Task: estimate the r2SCAN shifted to the HSE06 gap result for Cr1 O24 P6 Sn3 (R3).
Answer: computed excess of the optical onset over the energy gap 0.03 eV, direct absorption edge (α = 10 μm⁻¹) 1.82 eV, direct-transition absorption coefficient α(589 nm) 23 per μm and η_max of an ideal 0.5 μm thick solar cell (direct transitions only) 29.2 %

Q: What does r2SCAN+rVV10 shifted to the HSE06 gap give for KDy(C2O4)(SO4)·H2O (P21/c)?
A: The long-wavelength limit of the optical refractive index n_∞ is 1.64, the electronic dielectric constant is 2.70, the real refractive index (589 nm) is 1.66, the birefringence in the long-wavelength limit is 0.041, the refractive-index anisotropy at 589 nm is 0.047 and the Abbe's number is 58.

Q: What does PBEsol, at 300 K with vibrations, on the crystal relaxed again in that give for cubic ferroferric oxide?
A: The cell volume per atom is 10.2 Å³/atom.
In the lab, it shows a volume of 10.57 Å³/atom (diffraction).

Q: What does r2SCAN + SOC give for hole transport in As4 Hf1 Pd4 Ti1 Zr1 (Pm) (remark: The undoped crystal's own electrons and holes change the coefficient by 10 μV/K or more up to 10²⁰ per cm³ at 300 K, up to 10²¹ at 600 K and up to 10²¹ at 900 K, and the second set's often at heavier doping and lower temperature too. Those values hang on the overlap, and on giving electrons and holes the same relaxation time. r2SCAN can close a real gap. HSE06 gives these bands no gap)?
A: The Seebeck coefficient α for a doping density of 1e+18/cm³ at 600 K is 15 uV/K, the Seebeck coefficient α for a doping density of 1e+19/cm³ at 600 K is 16 uV/K, the Seebeck coefficient α for a doping density of 1e+20/cm³ at 600 K is 25 uV/K and the Seebeck coefficient α for a doping density of 1e+21/cm³ at 600 K is 53 uV/K.

Q: What does HSE06 give for the neutral Se vacancy in In1 Se2 Y1 (R-3m) (28-atom cell, from the pure elements) (remark: doubtful: it includes the strain energy of another functional's geometry)?
A: The energy of formation is 3.86 eV.

Q: What does r2SCAN+rVV10 shifted to the HSE06 gap give for C18H15Cl6NO5 (P1)?
A: The long-wavelength limit of the optical refractive index n_∞ is 1.77, the electronic dielectric constant is 3.12, the real refractive index (589 nm) is 1.81, the birefringence in the long-wavelength limit is 0.332, the refractive-index anisotropy at 589 nm is 0.381 and the Abbe's number is 24.

Task: estimate the r²SCAN result for Co1 Ir3 (I4/mmm).
Answer: zz component of the Co electric-field-gradient tensor in its principal axis system 5.18 ×10²¹ V/m², Co quadrupolar asymmetry parameter η_Q 0.00, Co quadrupolar coupling magnitude 52.6 MHz and highest NQR transition frequency for Co 11.3 MHz

Q: What does r²SCAN give for Be2 K2 O9 Si3 (P2_1/c)?
A: The effective mass m_n* for electrons 10° away from the c axis is 0.52 m_0 and the electron effective mass perpendicular to that direction is 0.53 m_0.

Task: estimate the r²SCAN result for amorphous Fe67P18B15 (remark: a learned potential made the glass; this method failed its lab check).
Answer: κ_lat at T = 300 K 0.82 W/m-K

Task: estimate the r2SCAN + SOC result for Ga1 Ge1 I3 (Cmcm).
Answer: r2SCAN E_g w/ SOC 1.72 eV

Q: What does r²SCAN give for Ge1 La2 Ru2 Si1 (P4mm) (at 2 GPa)?
A: The lowest zone-center optical phonon frequency (negative if imaginary) is 97.24 1/cm.

Task: estimate the r2SCAN+rVV10 result for C2/c Nb2O5(100) on R-3c Al6Ge5(10-11).
Answer: shortest nearest-neighbor distance across the interface 1.78 angstrom

Task: estimate the r2SCAN+rVV10 result for beta-CsBiS2.
Answer: mean energy of the filled sulfur 3p states measured from the valence band edge -1.55 eV

Task: estimate the r²SCAN result for As2 Eu1 Mn2 (P-3m1).
Answer: Eu local moment 6.80 μ_B
In the lab, it shows an ordered moment of 7 μB (trigonal CaAl2Si2-type, single crystal, for Eu, magnetisation).

Q: What does r²SCAN give for CsCl-type DyZn?
A: The G-modulus is 34.2 GPa, the Young's modulus of elasticity is 87.3 GPa, the Poisson's ratio is 0.28, the density ρ is 8.50 g/cm3, the bulk modulus is 65.5 GPa and the universal anisotropic index is 0.64.

Q: What does r²SCAN give for huntite-type yttrium gallium borate (at 300 K)?
A: The cutoff frequency for 50% of the phonon heat transport is 93 1/cm and the cutoff frequency for 90% of the phonon heat transport is 237 1/cm.